compound  symmetry  observed  theory  remark  result
Cu4AgIn  Cmmm  -  GGA-PBEsol  -  V/N 13.7 Å^3/atom
BaSrAg2Bi2  P-3m1  -  r2SCAN+rVV10  -  L* 77; CIELAB a* (+ red, − green) -1; b* value 0.00; metric chroma C*ab 1
AcNpN2F  P4/nmm  -  r²SCAN  -  Np–N nearest-neighbor distance 2.07 Å; Ac–F nearest-neighbor distance 2.60 Å
Ni2Ga  C2/m  -  r²SCAN  -  density of electronic states at εF 0.45 per eV per atom
LaInS3  Pnma  -  r2SCAN with spin–orbit coupling  The undoped crystal's own electrons and holes change the coefficient by 10 μV/K or more up to 10¹⁸ per cm³ at 900 K, and the second set's often at heavier doping and lower temperature too. Those values hang on the gap, and on giving electrons and holes the same relaxation time. r2SCAN usually makes a gap too narrow. HSE06 gives these bands a gap of 1.79 eV  σ/τ at zero doping and T = 900 K 0.0034 ×10¹⁸ per Ω m s
HfTiN2  P6_3/mmc  -  GGA-PBEsol  -  compression modulus 287 GPa
TiO  P-6m2  TiO (Fm-3m): volume = 9.11 Å³/atom (diffraction)  r2SCAN+rVV10  -  V/N 9.6 Å^3/atom
FrMgAlF6  Imma  -  r²SCAN  -  electron effective mass m* 0.45 m_0